{"compound": "N8 Si5 Sr2", "space_group": "Pnma", "method": "an estimate of Ce³⁺'s light (PBEsol ΔSCF and a learned potential's force constants, scaled to measurement)", "estimated energy of Ce³⁺'s 5d-4f emission [eV]": 2.61}
{"compound": "calcium fluorosilicate", "space_group": "R-3", "method": "an estimate of Ce³⁺'s light (PBEsol ΔSCF and a learned potential's force constants, scaled to measurement)", "estimated energy of Ce³⁺'s 5d-4f emission [eV]": 4.53}